Within optB88-vdW, La2S3 [Pnma] is found to have a lattice constant a of 7.605 Å, a lattice constant b of 4.158 Å and a lattice constant c of 15.871 Å. Experimentally, it has a = 7.66, b = 4.22, c = 15.95 Å (diffraction, on the paper's own axes).
Within r2SCAN, Ca<sub>3</sub>RhIn<sub>2</sub> [C2/c] is found to have an interband ε2 (0.5 eV) of 45, an interband ε2 (0.75 eV) of 35, an interband ε2 (1 eV) of 26, an interband ε2 (1.25 eV) of 21, an interband ε2 (1.5 eV) of 20 and an interband ε2 (2 eV) of 16.
C<sub>4</sub>H<sub>10</sub>N<sub>2</sub>O<sub>4</sub> [P2<sub>1</sub>2<sub>1</sub>2<sub>1</sub>] (at p = 4 GPa) was studied in HSE06+D3(BJ), where its theoretical smallest direct gap equals 6.760 eV. Experiment gives C4H10N2O4 (P212121) at ambient pressure an optical gap of 5.1 eV (single crystal, UV-vis absorbance and diffuse reflectance edge).
titanium monosulfide [I4<sub>1</sub>md] was studied in PBEsol, where its lattice constant a equals 3.195 Å, its lattice constant c equals 11.19 Å, its density equals 4.647 g/cm³ and its mean distance to the nearest neighbour equals 2.447 Å. As measured, TiS (P63/mmc) has a density of 4.46 g/cm³.
Co<sub>2</sub>Ag<sub>2</sub>Ir<sub>3</sub> [Cm] was studied in PBEsol, where its density equals 15.67 g/cm³, its mean distance to the nearest neighbour equals 2.546 Å, its lattice constant a equals 9.184 Å, its lattice constant b equals 2.693 Å, its lattice constant c equals 7.806 Å and its β of the conventional cell equals 92.48 °.
Within an optimally tuned hybrid with spin-orbit coupling, Na<sub>2</sub>ZnGe<sub>2</sub>S<sub>6</sub> [Cc] (at the r²SCAN equilibrium geometry) is found to have a theoretical least direct gap of 4.37 eV. When it is measured, the band gap is 3.25 eV.
MnF4 [P21/c] (at 300 K) was studied in r²SCAN+U+rVV10, where its median free path (heat carriers) equals 12 nm, its median speed (heat carriers) equals 2.1 km/s and its median lifetime (heat carriers) equals 5.7 ps.
Within r²SCAN+rVV10, ZrPtGe(100) (Pnma) grown on LaMg(100) (Pm-3m), coincidence cell 2 is found to have a work of separation of 3.20 J/m², a shortest distance across of 2.93 Å and a contact potential of 2.56 eV.
Within r2SCAN, Ca<sub>5</sub>Bi<sub>2</sub>O<sub>2</sub> [P4/mmm] ((001) biaxial strain, ε = +2.4%) is found to have a median energy of the optical transitions of 4.061 eV, an energy relative to the unstrained cell of 10.41 meV/atom and a mean in-plane stress, positive in tension of 2.896 GPa.
Within r2SCAN, Cs<sub>3</sub>TlV<sub>2</sub>O<sub>8</sub> [P-3m1] is found to have a field gradient Vzz (Tl) of 3.08 ×10²¹ V/m², a field gradient's asymmetry (Tl) of 0.00, a field gradient Vzz (V) of -1.04 ×10²¹ V/m², a field gradient's asymmetry (V) of 0.00, a quadrupole coupling size (V) of 1.31 MHz and a highest NQR line (V) of 0.281 MHz.
P213 FeSi(110) on Imma MgB7(011) was studied in r²SCAN+rVV10, where its work of separation equals 3.21 J/m², its shortest distance across equals 1.95 Å and its interface dipole equals 0.259 eV.
Within PBEsol, ordered MoGe<sub>0.5</sub>Si<sub>1.5</sub> [P4/mmm] is found to have a density of states within about 0.4 eV of the Fermi level of 0.152 states/eV per atom, a shear modulus (Hill average) of 178.0 GPa, a Young's modulus (Hill average) of 416.0 GPa, an elastic constant C11 of 449.9 GPa, an elastic constant C12 of 64.90 GPa and an elastic constant C13 of 93.72 GPa.